Y2MgHfO6 [P21/c, monoclinic]
functional: r²SCAN
effective mass of holes at 2° to the ab-plane normal: 0.99 m_0
effective hole mass parallel to b: 5.1 m_0
valence-band hole effective mass at an angle of 2° to a: 7.3 m_0

BaPb2MnBr8 [P2/m, monoclinic]
functional: r2SCAN+U+rVV10
m*h (13° off [101]): 0.58 m_0
m*h (15° off [10−1]): 1.8 m_0
effective hole mass parallel to b: 4.6 m_0

PdSe [P42/mbc, tetragonal]
functional: r²SCAN
hole effective mass in the ab plane: 1.6 m_0
hole effective mass along [001]: 1.7 m_0

La2CoPtO6 [R-3, rhombohedral]
functional: r2SCAN+U
hole effective mass in the ab plane: 2.3 m_0
hole effective mass along [001]: 2.9 m_0

C18H24I2 [P-1]
functional: r2SCAN+rVV10
m*h (6° off [1−10]): 2.2 m_0
effective mass of holes at 10° to the ab-plane normal: 5.5 m_0
m*h (8° off [110]): 37 m_0

Sr3ZnRu2O9 [P21/c, monoclinic]
functional: r²SCAN
effective hole mass parallel to b: 3.4 m_0
hole effective mass along [001]: 4.2 m_0
a-axis hole mass mh,a: 14 m_0

CuGaSeS [I212121, orthorhombic]
functional: r²SCAN
hole effective mass along [001]: 0.64 m_0
a-axis hole mass mh,a: 0.85 m_0
effective hole mass parallel to b: 0.96 m_0

T-phase BiFeO3
functional: r2SCAN+U
hole effective mass in the ab plane: 0.64 m_0
hole effective mass along [001]: 7.0 m_0

RbKTl2I4 [P2/m]
functional: r2SCAN+rVV10
effective mass of holes at 6° to the ab-plane normal: 1.5 m_0
effective hole mass parallel to b: 2.8 m_0
valence-band hole effective mass at an angle of 6° to a: 3.1 m_0

Cs3Rb2NaAs2 [P3m1]
functional: r2SCAN+rVV10
hole effective mass in the ab plane: 2.6 m_0
hole effective mass along [001]: 7.2 m_0

C16H12CuN8 [C2/c]
functional: r2SCAN+rVV10
hole effective mass at 8 degrees from the direction perpendicular to the bc plane: 7.8 m_0

HgCrCl2 [C2/m]
functional: r2SCAN+U+rVV10
effective hole mass parallel to b: 0.70 m_0
hole effective mass along [001]: 0.72 m_0
hole effective mass along a*: 28 m_0

Ag2TeS [P1]
functional: r2SCAN+rVV10
m*h (15° off [11−1]): 0.76 m_0
m*h (16° off [1−11]): 0.91 m_0
m*h (12° off [011]): 3.2 m_0

C14H16N6O2 [Cc]
functional: r2SCAN+rVV10
effective mass of holes at 18° to the ab-plane normal: 7.2 m_0
valence-band hole effective mass at an angle of 18° to a: 13 m_0
effective hole mass parallel to b: 19 m_0

CsPHS3 [Cm, monoclinic]
functional: r2SCAN+rVV10
effective hole mass parallel to b: 0.87 m_0
a-axis hole mass mh,a: 0.98 m_0
hole effective mass perpendicular to the ab plane: 45 m_0

CaCm2Te4 [P2/m, monoclinic]
functional: r2SCAN+rVV10
effective mass of holes at 18° to the ab-plane normal: 0.72 m_0
valence-band hole effective mass at an angle of 18° to a: 1.0 m_0
effective hole mass parallel to b: 1.1 m_0

NaLa2RuO6 [P21/c, monoclinic]
functional: r²SCAN
effective hole mass parallel to b: 3.1 m_0
valence-band hole effective mass at an angle of 12° to a: 6.5 m_0
effective mass of holes at 12° to the ab-plane normal: 19 m_0

K2Cd2Te2S [C2/m, monoclinic]
functional: r2SCAN+rVV10
effective hole mass parallel to b: 0.32 m_0
m*h (17° off [10−1]): 2.7 m_0
m*h (18° off [101]): 4.8 m_0

Tl3Pu2SbSe6 [C2/m]
functional: r2SCAN+rVV10
hole effective mass at 12 degrees from the direction perpendicular to the bc plane: 1.5 m_0
effective hole mass parallel to b: 4.8 m_0
hole effective mass at 12° from the c axis: 4.9 m_0

CaMgGeCl6 [P42nm, tetragonal]
functional: r2SCAN+rVV10
hole effective mass in the ab plane: 1.2 m_0
hole effective mass along [001]: 25 m_0

Rb2Ni2PtSe4 [Fmmm]
functional: r2SCAN+rVV10
effective hole mass parallel to b: 1.1 m_0
a-axis hole mass mh,a: 1.2 m_0
hole effective mass along [001]: 26 m_0

LiBaZr2F11 [I4/m, tetragonal]
functional: r²SCAN
hole effective mass in the ab plane: 15 m_0
hole effective mass along [001]: 5.2 m_0

La2Cu2O2TeSe [P4mm, tetragonal]
functional: r²SCAN
hole effective mass in the ab plane: 0.49 m_0
hole effective mass along [001]: 2.8 m_0

Li7Mn5O12 [P-1, triclinic]
functional: r2SCAN+U
hole effective mass at 4° from the b axis: 2.1 m_0
hole effective mass at 13 degrees from the direction perpendicular to the bc plane: 9.6 m_0

Mg3HgCl8 [R-3m, rhombohedral]
functional: r2SCAN+rVV10
hole effective mass in the ab plane: 1.6 m_0
hole effective mass along [001]: 2.7 m_0

N2O3 [P212121, orthorhombic]
functional: r2SCAN+rVV10
a-axis hole mass mh,a: 3.9 m_0
effective hole mass parallel to b: 4.3 m_0
hole effective mass along [001]: 20 m_0

Cs2Sr3Br8 [C2/m, monoclinic]
functional: r2SCAN+rVV10
effective hole mass parallel to b: 4.0 m_0
hole effective mass at 4° from the c axis: 12 m_0

Ca3BiP [C2/m, monoclinic]
functional: r2SCAN+rVV10
hole effective mass at 2 degrees from the direction perpendicular to the bc plane: 0.15 m_0
hole effective mass at 2° from the c axis: 0.57 m_0
effective hole mass parallel to b: 0.79 m_0

monoclinic Na3YCl6 [P21/c]
functional: r2SCAN+rVV10
effective mass of holes at 4° to the ab-plane normal: 2.0 m_0
valence-band hole effective mass at an angle of 4° to a: 8.3 m_0
effective hole mass parallel to b: 11 m_0

Bi2O2Se [C2/c]
functional: r2SCAN+rVV10
hole effective mass perpendicular to the ab plane: 0.66 m_0
effective hole mass parallel to b: 1.5 m_0
a-axis hole mass mh,a: 2.5 m_0
measured: Bi2O2Se (I4/mmm): hole mass 2.41 m_e (single crystal, longitudinal, ARPES)

Na3Li3MnI8 [R-3m]
functional: r2SCAN+U+rVV10
hole effective mass in the ab plane: 1.4 m_0
hole effective mass along [001]: 2.4 m_0

C8H8O2S2 [P-1, triclinic]
functional: r2SCAN+rVV10
m*h (5° off [101]): 3.2 m_0
hole effective mass at 24 degrees from the direction perpendicular to the bc plane: 5.3 m_0
hole effective mass at 3° from the b axis: 24 m_0